Hf₂TlC (P6₃/mmc, No. 194) by r²SCAN -> resistivity rise at 300 K 0.38 % per K, resistivity at 77 K 1.9 μΩ cm, resistivity of 8nm wire along best of three axes at 300 K 19 μΩ cm, current weighted mean free path at 300 K 18 nm, Drude lifetime at 300 K 23 fs, electronic thermal conductivity by Wiedemann Franz at 300 K 62 W/(m K)
Au₂SbTe (R3m, No. 160) by r²SCAN -> mean Bader basin volume (Au) 21.9 Å³, mean Bader basin volume (Sb) 23.9 Å³, mean Bader basin volume (Te) 27.9 Å³
4H-silicon carbide, substitutional lithium impurity at the silicon site, Wyckoff position 2a (0, 0, 0) by DD-RSH-CAM -> transition level above valence band (+1/0) 0.46 eV, transition level below conduction band (+1/0) 2.90 eV, transition level above valence band (0/-1) 1.35 eV, transition level below conduction band (0/-1) 2.01 eV, transition level above valence band (-1/-2) 1.76 eV, transition level below conduction band (-1/-2) 1.60 eV
Tl2AgNpBr8 (P2/m) by r²SCAN+U -> states at the Fermi level per eV per atom of its element (Tl 6s) 0.43, states at the Fermi level per eV per atom of its element (Tl 6p) 0.043, states at the Fermi level per eV per atom of its element (Ag 4d) 0.84, states at the Fermi level per eV per atom of its element (Np 6d) 0.081, states at the Fermi level per eV per atom of its element (Np 5f) 0.19, states at the Fermi level per eV per atom of its element (Br 4p) 0.46
copper(I) dichromate (C2/c, No. 15) by r²SCAN+U -> site moments (Cu) 0.61 μB, site moments (Cr) -0.69 μB
RhGeTe3 (R-3), interstitial H by r²SCAN+rVV10 with HSE06 band edges -> zero phonon line (hole capture at charge 0) 0.34 eV, relaxation energy (hole capture at charge 0) 0.24 eV
Sr₃ZnSb₂O₉ (P-3m1, No. 164) by r²SCAN shifted to the HSE06 gap -> calculated onset above band gap 0.94 eV, onset of direct absorption at 10 per μm 4.91 eV, direct absorption at 589 nm 0.00 per μm, efficiency of an ideal solar cell 0.5 μm thick by direct absorption 2.9 %
Mg₂PbGeAs₄ (I-4, No. 82) by MACE-MPA-0 (machine-learned potential) (remark: without LO-TO splitting) -> top optical phonon 294 cm⁻¹
Bi₂O₂Te(101)/RbHoS₂(11-20) by r²SCAN+rVV10 with HSE06 band edges (remark: 4f levels left out) -> valence offset (film less substrate) 0.66 eV
Tl₃PmBi₂S₆ (C2/m, No. 12) by r²SCAN+rVV10 -> energy of formation -0.90 eV per atom
Na2Ta4O11 (R-3c), on the r2SCAN structure by HSE06 with spin-orbit coupling -> calculated least direct gap 5.13 eV [experiment: smallest direct gap = 4.5 eV (powder, UV-vis diffuse reflectance)]
NaTlO₂ (R-3m, No. 166), at a temperature of 300 K by r²SCAN -> frequency below which heat is carried in 100 nm grains (50%) 82 cm-1, frequency below which heat is carried in 100 nm grains (90%) 246 cm-1
Ag₃HS₂ (R-3m, No. 166) by r²SCAN -> electron density of states mass 0.40 m_e, effective density of conduction states at 300 K 6.3e+18 per cm³, distance to the next conduction band 0.76 eV, hole mass 0.73 m_e, hole density of states mass 4.1 m_e, effective density of valence states at 300 K 2.1e+20 per cm³
Ca₃Zn₄Al₇ (C2/m, No. 12) by r²SCAN -> interband ε2 (0.5 eV) 84, interband ε2 (0.75 eV) 56, interband ε2 (1 eV) 45, interband ε2 (1.25 eV) 34, interband ε2 (1.5 eV) 29, interband ε2 (2 eV) 25
NiTiTeO₆ (P-31c, No. 163) by r²SCAN+U -> elastic constant (C11) 312 GPa, elastic constant (C12) 151 GPa, elastic constant (C13) 77.7 GPa, elastic constant (C33) 188 GPa, elastic constant (C44) 59.3 GPa, elastic constant (C15) -7.1 GPa
Hf3ZrC2 (Pm), +1% uniaxial strain along [010] by r²SCAN -> lattice constant a 5.582 Å, lattice constant b 3.324 Å, lattice constant c 5.693 Å, density 10.85 g/cm³, mean distance to the nearest neighbour 2.261 Å, shortest distance from Zr to its first shell of neighbours 2.308 Å